First-principles data

formula; space group; case; experimental value; functional; result
Fe1 K2 O6 Pt2; C2/m; -; -; r2SCAN+U; effective hole mass parallel to a 20 m_e
Li2ScAlS4; Imma; -; -; r2SCAN + SOC; "valence-band spin splitting 0.00 meV; VB spin-splitting coefficient α 0.00 eV Å; SOC-induced conduction-band spin splitting 0.00 meV; spin-splitting strength α in the conduction band 0.00 eV Å"
Ti3NiAl2C; Fd-3m; -; -; r2SCAN meta-GGA; compression modulus 169 GPa
C₇H₁₁NO₅; P1̄; +1% uniaxial strain along [010]; unstrained C7H11NO5 (P-1): volume 9.05 Å³/atom (295 K, diffraction); SevenNet-l3i5+D3(BJ) (machine-learned potential); volume per atom 8.5 Å³/atom